Simulation summary

We ran DFT (LDA) on Nb3Rh [Pm-3n, #223] and found that its atomic volume is 16 Å³ per atom. In the lab, Nb3Rh (Pm-3n) shows a volume of 16.73 Å³/atom (diffraction).

We ran r²SCAN+U+rVV10 on Cr3TeI6Cl [P3m1, #156] and found that its theoretical smallest direct band-gap energy E_g,dir is 1.22 eV and its theoretical band gap including spin-orbit coupling is 0.77 eV.

When NiCo4VS8 [R3m] is calculated with DFT (r2SCAN), the electron effective mass m_n* (density of states) is 1.2 m_e, the effective DOS N_c (T = 300 K) is 3.2e+19 cm⁻³, the spacing of the two lowest conduction bands in the spin channel of the CBM is 0.01 eV, the hole effective mass is 1.6 m_e, the DOS effective mass m*_DOS (holes) is 1.7 m_e and the effective density of states in the valence band at 300 K is 5.7e+19 cm⁻³.

When a complex of a substitutional F impurity at the O site and an O vacancy in monoclinic zirconium oxide [P2_1/c, #14] is calculated with hybrid DFT (HSE06), the binding energy of the complex (Fermi level at the host's own trapped hole's level, positive = bound) is -0.30 eV, the binding energy of the complex (E_F = E_v + E_g/2, positive = bound) is -0.30 eV, the binding energy of the complex (n-type limit, E_F = E_c, positive = bound) is 0.32 eV and the binding energy of the complex (neutral defects, positive = bound) is 0.40 eV.

When Nb3Mo3Te8 [R3, #146] is calculated with r²SCAN+rVV10, the site magnetic moment (max.) is 0.19 μ_B, the magnetization is 0.00 T, the absolute value of the spin polarization at E_F is 0.00 % and the energy by which FM order is favored over the best competing order is -5 meV per magnetic atom.

When K3Ta3Si2O13 [P-62m, #189] is calculated with DFT (r2SCAN), the √⟨u²⟩ per Cartesian component for K at 298 K is 0.121 Å, the √⟨u²⟩ per Cartesian component for Ta at 298 K is 0.066 Å, the √⟨u²⟩ per Cartesian component for Si at 298 K is 0.061 Å and the √⟨u²⟩ per Cartesian component for O at 298 K is 0.094 Å.

We ran DFT (r2SCAN) on SrTaO3 [Imma, #74] and found that its spectral width of the indefinite-permittivity range is 0.00 eV and its average imaginary part of the interband relative permittivity (800–2500 nm) is 0.18.

We ran r²SCAN+rVV10, against HSE06's band edges on a substitutional Li impurity at the Mg site in MgAl2SnN4 [Pc, #7] and found that its E_A − E_V is 1.08 eV and its trap depth of the deepest defect level, relative to the nearest band edge is 1.08 eV.